First-principles data

With r2SCAN+rVV10, we obtain for VHfS3Se [P3m1] (remark: without LO-TO splitting) an ω_max(Γ) of 348 cm^-1. With SevenNet-l3i5 (machine-learned potential), we obtain for δ-AuSn [No. 194] (+1% uniaxial strain along [1-100]) (remark: without LO-TO splitting) an ω_max(Γ) of 109 cm^-1. With SevenNet-0 (machine-learned potential), we obtain for Ag2ZnTiS4 (silver zinc titanium sulfide) [No. 82] (remark: without LO-TO splitting) an ω_max(Γ) of 375 cm^-1. With PBEsol, we obtain for In4Ga2P3As3 [No. 156] (at 4 GPa) (remark: without LO-TO splitting) an ω_max(Γ) of 380 cm^-1. With r2SCAN, we obtain for n = 3 Ruddlesden-Popper Ca4Ti3O10 (remark: without LO-TO splitting) an ω_max(Γ) of 807 cm^-1. With PBEsol, we obtain for CrB-type NbB [Cmcm] (+3% shear strain between [001] and [010]) (remark: without LO-TO splitting) an ω_max(Γ) of 636 cm^-1. With r2SCAN, we obtain for Si2O3 (disilicon trioxide) [No. 14] (remark: without LO-TO splitting) an ω_max(Γ) of 990 cm^-1. With PBEsol, we obtain for Zn2SnTe2Se2 [No. 3] (at 6 GPa) (remark: without LO-TO splitting) an ω_max(Γ) of 238 cm^-1. Calculations on MgBi2O6 (magnesium bismuth oxide) [No. 162] with MACE-MPA-0 (machine-learned potential) (remark: without LO-TO splitting) yield an ω_max(Γ) of 533 cm^-1. Calculations on ordered SnSe0.25Te0.75 [No. 166] with SevenNet-0 (machine-learned potential) (remark: without LO-TO splitting) yield an ω_max(Γ) of 146 cm^-1. Calculations on BaLaMnRuO6 [No. 82] with MACE-MPA-0 (machine-learned potential) (remark: without LO-TO splitting) yield an ω_max(Γ) of 604 cm^-1. With HSE06+D3(BJ), we obtain for AuO2F6 [P-1] (at 1 GPa) (remark: without LO-TO splitting) an ω_max(Γ) of 2009 cm^-1. With PBEsol, we obtain for intermetallic Rh2In2Sn [No. 164] (-3% biaxial strain in the (0001) plane) (remark: without LO-TO splitting) an ω_max(Γ) of 228 cm^-1. Calculations on Rb2PdF5 [P4/mmm] (at 2.5 GPa) with HSE06 (remark: without LO-TO splitting) yield an ω_max(Γ) of 555 cm^-1. Calculations on Mg3Hg3Se5Te [No. 156] with SG4 (remark: without LO-TO splitting) yield an ω_max(Γ) of 293 cm^-1. Calculations on Ba2Sc2O5 (barium scandium oxide) [No. 123] (at 6 GPa) with rigid-ion Morse (force field) (remark: without LO-TO splitting) yield an ω_max(Γ) of 908 cm^-1. With PBEsol, we obtain for In2Al3PAs4 [No. 119] (at 6 GPa) (remark: without LO-TO splitting) an ω_max(Γ) of 434 cm^-1. With r2SCAN, we obtain for VP2 (vanadium diphosphide) [No. 12] (remark: without LO-TO splitting) an ω_max(Γ) of 447 cm^-1. With MACE-MPA-0 (machine-learned potential), we obtain for Y2Se2Te [No. 164] (on the lattice of Y2S2Te) (remark: without LO-TO splitting) an ω_max(Γ) of 207 cm^-1. Calculations on Al3P2As [No. 115] (at 2 GPa) with r2SCAN (remark: without LO-TO splitting) yield an ω_max(Γ) of 485 cm^-1. With HSE06, we obtain for ZrWCoSi2 (zirconium tungsten cobalt silicide) [No. 119] (+3% biaxial strain in the (110) plane) (remark: without LO-TO splitting) an ω_max(Γ) of 457 cm^-1. Calculations on Co2NiSn3 [C2/m] (on the lattice of Co2NiAl3) with r2SCAN (remark: without LO-TO splitting) yield an ω_max(Γ) of 371 cm^-1. With PBEsol, we obtain for Sc6AlN7 (scandium aluminum nitride) [No. 71] (+1.6% biaxial strain in the (001) plane, other dimensions held) (remark: without LO-TO splitting) an ω_max(Γ) of 668 cm^-1. With PET-MAD-S 1.6+D3(BJ) (machine-learned potential), we obtain for C14H12F12I2N2 [No. 2] (remark: without LO-TO splitting) an ω_max(Γ) of 3102 cm^-1. With r2SCAN, we obtain for LiCuAl2Te4 [I-4] (remark: without LO-TO splitting) an ω_max(Γ) of 349 cm^-1. With MACE-MPA-0 (machine-learned potential), we obtain for BaCo2Ge2 (barium cobalt germanide) [No. 139] (remark: without LO-TO splitting) an ω_max(Γ) of 269 cm^-1. Calculations on TiRhAs [Pnma] with r2SCAN (remark: without LO-TO splitting) yield an ω_max(Γ) of 309 cm^-1. With PET-MAD-S 1.6 (machine-learned potential), we obtain for Mg2AsCl [No. 123] (remark: without LO-TO splitting) an ω_max(Γ) of 313 cm^-1. With r2SCAN, we obtain for InAlN2 [Pna21] (remark: without LO-TO splitting) an ω_max(Γ) of 736 cm^-1. Calculations on HfMo [Fd-3m] with HISS (remark: without LO-TO splitting) yield an ω_max(Γ) of 192 cm^-1. Calculations on CaRu2O6 [P-31m] with SevenNet-l3i5 (machine-learned potential) (remark: without LO-TO splitting) yield an ω_max(Γ) of 548 cm^-1. Calculations on B3 beryllium telluride (-2.25% uniaxial strain along [110], other dimensions held) with HSE06 (remark: without LO-TO splitting) yield an ω_max(Γ) of 495 cm^-1. In experiments on BeTe (F-43m), the highest zone-centre phonon is 461 cm⁻¹ (film, Raman scattering).